Q: What does vdW-DF give for monoclinic ordered W0.5Mo0.5SSe (space group Cm, #8)?
A: The computed direct band gap is 1.454 eV.
Experiment gives W0.5Mo0.5SSe (alloy, P63/mmc) an optical gap of 1.74 eV (nanostructure, UV-Vis absorbance).

Task: estimate the hybrid DFT (HSE06) result for galena (lead sulfide) (space group Fm-3m, #225).
Answer: computed direct band gap 0.924 eV
In the lab, it shows a smallest direct gap of 0.41 eV (rocksalt, 300 K, direct).

Task: estimate the DFT (PBEsol) result for zinc-blende ZnS (space group F-43m, #216) (-0.5% uniaxial deformation along [111]).
Answer: computed direct band gap 2.075 eV
Experimentally, unstrained ZnS (sphalerite, F-43m) has a band gap of 3.7 eV (0 K).

Q: What does hybrid DFT (HSE06) give for half-Heusler titanium cobalt antimonide?
A: The computed direct band gap is 2.557 eV.

Q: What does HSE06+D3(BJ) give for rhombohedral Zn2HfSnO6 (space group R3, #146)?
A: The computed direct band gap is 4.261 eV.

Task: estimate the DFT (PBE) result for a (010)-oriented surface of monoclinic ordered NbAs0.5P0.5 (space group Pc, #7) (14.3 Å thin film) (remark: doubtful: the gap is so narrow that the bands may be crossed or inverted).
Answer: computed direct band gap 0.097 eV

Q: What does PBE+D3(BJ) give for antifluorite sodium sulfide?
A: The computed direct band gap is 2.624 eV.

Task: estimate the GW (G0W0@PBEsol) result for B1 lead selenide (+3.6% uniaxial deformation along [001]).
Answer: computed direct band gap 0.653 eV
In experiments on unstrained PbSe (rocksalt, Fm-3m), the smallest direct gap is 0.29 eV (300 K).